DFT results

| crystal | symmetry | system | functional | remark | static dielectric constant | observed |
|---|---|---|---|---|---|---|
| rhombohedral caesium germanium bromide | R3m | - | r²SCAN+rVV10 | - | 14 | - |
| monoclinic Cl1 La1 O2 Pb1 | P2_1/m | - | r²SCAN | - | 13 | - |
| LiAsSe2 | Cc | - | r²SCAN | - | 15 | - |
| orthorhombic Cl1 F1 H1 Rb1 | Pmn2_1 | - | r²SCAN | - | 5 | - |
| cubic titania (TiO2) | Fd-3m | - | LDA | - | 7 | TiO2 (rutile, P42/mnm): static permittivity 173 (single crystal, along the principal crystal axis) |
| 2H-aluminium phosphide | - | (0001) in-plane biaxial strain of +1% | revPBE+D3(BJ) | - | 10 | unstrained AlP (zincblende, F-43m): static permittivity 9.8 (298 K) |
| rhombohedral Be1 K4 P2 | R-3m | - | PBE | doubtful | 9 | - |
| orthorhombic BiBO (BiB3O6) | Pca2_1 | - | r²SCAN | - | 20 | BiB3O6 (α, C2): static permittivity 13.8 (single crystal, 298 K, eps33 component, constant stress, impedance method) |
| monoclinic aluminium niobate | C2/m | - | r²SCAN | - | 11 | static permittivity 12 (ceramic, microwave frequency) |
| monoclinic Cs2 Cu1 P1 Se4 | C2 | - | r²SCAN+rVV10 | - | 8 | - |
| tetragonal mercury(I) bromide (HgBr) | I4/mmm | - | r²SCAN+rVV10 | - | 14 | - |
| trigonal B2 F8 Na1 Rb1 | P-3 | - | r²SCAN | - | 4 | - |
| tetragonal Al2 Ga1 N4 Sc1 | P4mm | - | PBEsol | doubtful | 41 | - |
| rhombohedral Al2 Ga1 In1 O6 | R3 | - | PBE | - | 14 | - |
| cubic silver fluorosilicate (Ag2SiF6) | Fm-3m | - | PBEsol | - | 10 | - |
| ilmenite-type MgGeO3 | R-3 | - | LDA | - | 10 | MgGeO3 (Pbca): static permittivity 6.8 (polycrystal, microwave dielectric measurement) |
| orthorhombic Ca1 Cd1 S1 Se1 | Pmm2 | - | PBE | - | 8 | - |
| tetragonal Ba1 O6 Pb1 Ti2 | I4mm | ε_biax = +2% in the (110) plane, all other strains zero | PBE | - | 47 | - |
| trigonal Cu1 P2 Y1 Zn1 | P3m1 | - | r²SCAN | - | 25 | - |
| hexagonal As1 K1 Zn1 | P6_3/mmc | - | r²SCAN+rVV10 | - | 12 | - |
| trigonal Ca2 N2 Sr1 | P-3m1 | - | r²SCAN | - | 24 | - |
| orthorhombic Cs2 Nb1 O6 Ta1 | Pmm2 | - | PBEsol | - | 21 | - |
| corundum-type indium sesquioxide | R-3c | applied [1-100]–[0001] shear of +4.5% | r²SCAN | - | 12 | - |
| tetragonal Ba2 Hf1 O6 Zr1 | P4/mmm | - | r²SCAN | - | 45 | - |